First-principles data

At the DFT (PBEsol) level, a sheet of TaSSe (remark: without LO-TO splitting) shows a maximum zone-center phonon frequency (no LO-TO splitting) of 364 1/cm. At the BLYP level, barite-type barium chromate shows a formation enthalpy of -2.6 eV atom⁻¹. Experimentally, it has a formation enthalpy of -1446 kJ/mol, or -2.498 eV per atom. At the r2SCAN+rVV10 level, Ba6SnN2 [C2/c] shows a minimum Ba–N interatomic distance of 2.57 Å and a minimum Ba–Sn interatomic distance of 3.78 Å. According to r2SCAN meta-GGA, a (10-12) slab of BaAg9 [P-31m] (remark: perhaps lowered by a distortion) has an E_surf of 0.7 J/m². According to DFT (PBEsol), BaAg2SnS2Te2 [C2] (remark: without LO-TO splitting) has a maximum zone-center phonon frequency (no LO-TO splitting) of 329 1/cm. According to HSE06 hybrid DFT, Be4ZrTi [Immm] (+0.5% biaxial strain in the (001) plane) has a lowest optical-branch frequency at the BZ center (negative for an imaginary mode) of 104.1 1/cm. According to r2SCAN meta-GGA, Rb4NaF6 [R-3c] has a minimum Na–F interatomic distance of 2.30 Å and a minimum Rb–F interatomic distance of 2.74 Å. According to r2SCAN meta-GGA, Pd4Au5Zn [P4/mmm] has an average volume per atom of 16 A^3/atom.